Calculated properties

Li9SbAs2 (space group I4/mmm, #139) / HSE06 hybrid DFT / computed least direct gap: 1.87 eV / density: 3.05 g/cm³ / energy above competing phases: 24 meV/atom
ScHfPt intermetallic (space group Fddd, #70) / DFT (PBE) / energy of formation: -0.79 eV per atom
actinium scandium oxide AcScO3 (space group R3m, #160) / r2SCAN+rVV10 / lowest optical vibration: 120 cm⁻¹ / highest vibration at Γ, with the longitudinal shift: 692 cm⁻¹ / total width of the hyperbolic ranges: 348 cm⁻¹ / lowest polar vibration: 166 cm⁻¹
LiCa3Al8 intermetallic (space group P-4m2, #115) / r2SCAN meta-GGA / share of sunlight that a flat surface absorbs: 32 % / plasmonic quality −ε1/ε2 at 633 nm: 0.56 / reflectance at 633 nm: 62 % / transmittance of daylight through a film 10 nm thick: 30 % / contrast of the reflectance between polarisations at 633 nm: 1 points / ratio of the second-greatest to the greatest of the three principal plasma energies: 1
Hg3Te2Br2 (space group I213, #199) / HSE06 hybrid DFT / computed band gap: 2.55 eV [measured: band gap 2.5 eV]
VWO5 (space group Pmn21) / SevenNet-l3i5 (machine-learned potential) / lowest optical phonon at the zone centre (negative if imaginary): 32.73 cm⁻¹
LuScRh2 intermetallic (space group Fm-3m, #225) / r2SCAN meta-GGA / phonon-limited resistivity at 300 K along the best direction in r2SCAN: 3.54 μΩ cm / ratio of the highest to the lowest resistivity by direction in r2SCAN: 1 / phonon-limited resistivity at 77 K by Ziman's formula in r2SCAN: 0.61 μΩ cm / rise of the phonon-limited resistivity with temperature at 300 K in r2SCAN: 0.358 % per K / Drude lifetime of the electrons at 300 K in r2SCAN: 58.6 fs / plasma energy in r2SCAN: 4.85 eV
double perovskite Ca2NiOsO6 / DFT (PBE) / largest atomic moment: 1.36 μB / magnetisation: 0.00 T / size of the spin polarisation at Fermi level: 100 % [measured: saturation moment per atom 0.048 μB (powder, 5 K, SQUID hysteresis loop to 5 T)]